DFT results

formula & symmetry & case & theory & remark & result & observed \\
\hline
bismuth orthovanadate & C2/c, monoclinic & - & DFT (r2SCAN) & elastically unstable & elastic constant C44 0.0 GPa; elastic constant C55 25.8 GPa; elastic constant C66 -13.2 GPa; elastic constant C15 35.4 GPa; elastic constant C25 11.4 GPa; elastic constant C35 8.4 GPa & - \\
HfAuZn4 & P6/mmm & - & DFT (r2SCAN) & - & shear modulus μ 44.3 GPa; Young's modulus E 118 GPa; Poisson's ratio (μ) 0.34; ρ 11.2 g/cm^3; bulk modulus 120 GPa; universal anisotropy index A^U 1.2 & - \\
(10-10) YAuSi surface & P63/mmc, hexagonal & Au (out of AuSi) termination above Si (out of AuSi) and 2 Y & DFT (r2SCAN) & - & isotropic part of the surface stress tensor (positive for tension) 0.5 N/m & - \\
perovskite potassium tantalum oxide & - & - & hybrid DFT (HSE06) & - & calculated minimum direct energy gap 4.227 eV & smallest direct gap 4.15 eV (295 K, spectroscopic ellipsometry) \\
V4ZnSi7 & C2/c, monoclinic & - & DFT (r2SCAN) & - & mean E_vac for a set of vacancies 2.00 eV & - \\
YNi2P2 & P4/nmm & - & DFT (r2SCAN) & - & bulk resistivity times mean free path along the axis where the product is largest 33.6 ×10⁻¹⁶ Ω m² & - \\
Ba2Sr2PBr5 & Immm, orthorhombic & - & hybrid DFT (HSE06) & - & ΔHf -2.17 eV/atom & - \\
double perovskite Sr2GdNbO6 & - & - & DFT (r2SCAN) & - & mean Bader charge on strontium atoms 1.62 e; mean Bader charge on gadolinium atoms 2.12 e; mean Bader charge on niobium atoms 2.87 e; mean Bader charge on oxygen atoms -1.37 e & - \\